With r²SCAN+rVV10 shifted to the HSE06 gap, we obtain for CuZrF6·4H2O [P21/c] an onset of direct absorption at 1 per μm of 7.40 eV, a theoretical onset above band gap of 2.42 eV, an onset of direct absorption at 10 per μm of 7.49 eV, a direct absorption at 589 nm of 0.00 per μm and an efficiency of an ideal solar cell 0.5 μm thick by direct absorption of 0.0 %.

With r2SCAN meta-GGA, we obtain for Ba2Pd4Zn3In [P-4m2] a theoretical band gap of 0.00 eV.

Calculations on C15b ZrNi$_{5}$ with vdW-DF3-opt2 yield a magnetic moment of 0.00 μB/atom.

Calculations on tetragonal CuAgHgSiS$_{4}$ [I$\bar{4}$] with r2SCAN meta-GGA yield a theoretical band gap of 0.61 eV.

In experiments on YbS (Fm-3m), the volume is 22.87 Å³/atom (diffraction). With rev-vdW-DF2, we obtain for NaCl-type YbS a volume of 21.1 Å³/atom.

Calculations on the $\mathrm{V_{O}}$–$\mathrm{V_{O}}$ pair in hexagonal La$_{2}$O$_{3}$ with HSE06 hybrid DFT yield a net spin moment (charge +3) of 1 μB, a net spin moment (charge +1) of 1 μB, a net spin moment (charge 0) of 0 μB and a net spin moment (charge -1) of 1 μB.

Calculations on tetragonal In$_{4}$GaP$_{4}$As [I$\bar{4}$m2] with r²SCAN+D3(BJ)-ATM yield a lowest optical phonon at the zone centre (negative if imaginary) of 48.77 cm⁻¹.

Calculations on $\mathrm{Ag_{Ni}}$ in rhombohedral MnNi$_{2}$Al$_{4}$ [R$\bar{3}$m] (1 in every 8 substituted) with DFT-LDA yield a density of states within about 0.4 eV of the Fermi level of 0.590 states/eV per atom, a spin polarisation near the Fermi level of -43.96 %, a net spin moment of the cell of 5.175 μB and a largest spin moment on one atom of 1.609 μB.

As measured, Nd3Te4 (I-43d) has a volume of 29.95 Å³/atom (diffraction). Calculations on Nd3Te4 [I-43d] with r²SCAN+D3 yield a volume of 30.6 Å³/atom.

Calculations on tetragonal ZrRu$_{4}$Zn$_{2}$Ge [P4/mmm] with r²SCAN with spin–orbit coupling yield an orbital moments (spins along a, Zr) of -0.001 μB.

Experiment gives CuGaS2 (I-42d) a band gap of 2.47 eV (295 K, E0(A) transition). With r2SCAN meta-GGA, we obtain for chalcopyrite CuGaS$_{2}$ a theoretical band gap of 1.23 eV.

Calculations on sodium plutonium chloride (NaPu2Cl6) [P4_2/mnm, tetragonal] with r²SCAN+rVV10 yield a distance to the next valence band of its spin of 0.00 eV.